Simulation summary

Ba4Ga2Te2S5 in P4/mbm (at 600 K) was studied in r2SCAN+rVV10, where its frequency ω at which the normalized cumulative κL reaches 50% equals 33 1/cm and its frequency ω at which the normalized cumulative κL reaches 90% equals 74 1/cm.
The (100) surface of ScFeSi in P4/nmm (11.7 Å film) was studied in PET-OMat-S (machine-learned potential), where its specific surface energy equals 1.93 J/m^2.
orthorhombic Co5 Ru1 Sc6 in Immm, #71 was studied in r²SCAN, where its electric field gradient (EFG) Vzz at ruthenium nuclei equals 1.07 ×10²¹ V/m², its electric field gradient asymmetry η at the ruthenium nucleus equals 0.86, its size of the Ru NMR quadrupolar coupling CQ equals 11.9 MHz and its Ru NQR frequency ν_NQR (highest line) equals 3.22 MHz.
triclinic C₄H₁₅N₅O₅S in P-1, #2 was studied in r2SCAN+rVV10, where its n(N 2p) per atom summed over filled states equals 3.8, its VBM-referenced center of mass of the occupied N 2p partial DOS equals -5.01 eV, its n(S 3p) per atom summed over filled states equals 1.2 and its VBM-referenced center of mass of the occupied S 3p partial DOS equals -5.65 eV.
monoclinic Co1 S1 Sn1 in P2₁/c, #14 was studied in r²SCAN (remark: without LO-TO splitting), where its highest-frequency Γ mode without LO–TO splitting equals 412 1/cm.
Within r2SCAN with spin–orbit coupling, Mn4Co3Pt in Pmmm is found to have a spin magnetisation of 2.00 T.
CaNb₂O₄(010) [Pbcm] on a SrS₂(100) [I4/mcm] substrate was studied in r2SCAN+rVV10 with HSE06 band edges, where its VBO (CaNb₂O₄ − SrS₂) equals 0.996 eV and its CBO (CaNb₂O₄ − SrS₂) equals 0.713 eV.
C4H5ON2Br in P-1 was studied in r2SCAN+rVV10, where its effective hole mass 19° away from the [1−1−1] direction equals 2.7 m0, its effective mass of holes at 25° to the ac-plane normal equals 3.3 m0 and its effective hole mass 23° away from the [111] direction equals 5.4 m0.
Within HSE, the (101) surface of alpha-TeO2 in P41212 (ending in Te over O, from the bulk band edges) is found to have a surface ionisation energy of 6.98 eV.
monoclinic C1 Ge2 La2 Os2 in C2/m, #12 was studied in r²SCAN, where its CIELAB lightness L* equals 72, its a* (CIELAB colour) equals 0.00, its CIE 1976 b* coordinate equals 1 and its C* value in CIELAB color space equals 1.
Within r2SCAN+rVV10 with HSE06 band edges, Ba₅Nb₄O₁₅(0001) [P-3m1] on a MgPdF₆(0001) [R-3] substrate is found to have a VBO (Ba₅Nb₄O₁₅ − MgPdF₆) of 1.47 eV and a CBO (Ba₅Nb₄O₁₅ − MgPdF₆) of 1.33 eV.
Within r²SCAN, monoclinic Ir1 Rh1 in C2/m, #12 is found to have a ρλ product along the least favorable axis of 5.33 ×10⁻¹⁶ Ω m².
Within HSE, rhombohedral Ba2 Ge1 Li3 in R-3m, #166 (remark: doubtful: it relaxed to a cell whose proportions differ from the given one's by over 8%; without LO-TO splitting) is found to have a highest-frequency Γ mode without LO–TO splitting of 323 1/cm.
the Rh₃Se₈/BP(110) interface was studied in r²SCAN, where its interfacial energy per unit area (γ_int) equals 1.49 J/m^2.
orthorhombic Cs2 Mn1 S4 Sn1 in Fddd, #70 was studied in r2SCAN+rVV10, where its dNN(Sn–S) equals 2.40 Å, its dNN(Mn–S) equals 2.44 Å and its dNN(Cs–S) equals 3.62 Å.
rhombohedral F6 Pd1 Se1 in R-3, #148 was studied in r2SCAN shifted to the HSE06 gap, where its ordinary index no at 589 nm (E ⊥ c) equals 2.02 and its RI at 589 nm (along c) equals 2.08.
Within HSE, the monoclinic Ge4 S3 Se1 (103) surface in Pm, #6 (terminated by GeSeS over Ge, from the bulk band edges) is found to have a surface ionisation energy of 5.03 eV.
Be on Al's site in wurtzite AlN in P63mc (in the growth that favours it most) was studied in r2SCAN with HSE06 band edges (remark: further charges may be stable), where its energy of formation for net charge 0 with the electron chemical potential at the VBM equals 2.47 eV and its energy of formation for net charge -1 with the electron chemical potential at the VBM equals 3.75 eV.
cubic Cd1 O4 Sc2 in Fd-3m, #227 was studied in r²SCAN, where its cell volume per atom equals 13.0 Å3/atom.
Holes in hexagonal Ba1 Ge1 O6 Te1 in P-6c2, #188 was studied in HSE06 with spin–orbit coupling, where its absolute Seebeck coefficient S(T = 900 K) at doping level N = 1e+18 cm⁻³ equals 830 uV/K, its absolute Seebeck coefficient S(T = 900 K) at doping level N = 1e+19 cm⁻³ equals 632 uV/K, its absolute Seebeck coefficient S(T = 900 K) at doping level N = 1e+20 cm⁻³ equals 434 uV/K and its absolute Seebeck coefficient S(T = 900 K) at doping level N = 1e+21 cm⁻³ equals 240 uV/K.
Within r²SCAN, 12H-Na₂Ba₆Cr₂Ru₂O₁₇ is found to have a mh* (ab plane) of 9.7 m0.
Within GLLB-SC, orthorhombic N3 P1 Zn2 in Cmc2₁, #36 (on the r2SCAN structure) is found to have a calculated E_gap of 4.23 eV. When N3 P1 Zn2 (Cmc21) is measured, the optical gap is 3.7 eV (at an unstated temperature, by diffuse reflectance spectroscopy, on a powder).
orthorhombic Al2 Au3 Ba1 in Cmcm, #63 was studied in r²SCAN, where its single-crystal elastic constant C11 equals 120 GPa, its single-crystal elastic constant C12 equals 76.0 GPa, its single-crystal elastic constant C13 equals 53.8 GPa, its single-crystal elastic constant C22 equals 105 GPa, its single-crystal elastic constant C23 equals 59.9 GPa and its single-crystal elastic constant C33 equals 123 GPa.
Zn_Si in beta-trisilicon tetranitride in P6₃/m, #176 was studied in DD-RSH-CAM (remark: further charges may be stable), where its 300 K emission peak width (FWHM) for capture of a CBM electron by the -1 charge state equals 0.73 eV.